orthorhombic KLaP (Imm2), at 6 GPa by PET-MAD-S 1.6 (machine-learned potential) → volume 25.6 Å³ per atom
orthorhombic Na4AuSn (Fmmm) by r2SCAN → volume 25.4 Å³ per atom
monoclinic HgPuO4 (P21/c) by r2SCAN → volume 16.5 Å³ per atom
Ac2ReO5 (I4/m) by r2SCAN → volume 16.3 Å³ per atom
SiS2-type beryllium bromide by HSE06+D3 → volume 25.9 Å³ per atom [measured: volume = 26.77 Å³/atom (diffraction)]
Pb2NbO2(SeO3)2Cl (P21) by rev-vdW-DF2 → volume 16.6 Å³ per atom [measured: volume = 16.40 Å³/atom (293 K, diffraction)]
trigonal TaV2Pd9 (P-3m1) by r2SCAN → volume 14.9 Å³ per atom
CaYLi2Sn2 (P-3m1) by SOGGA → volume 23.4 Å³ per atom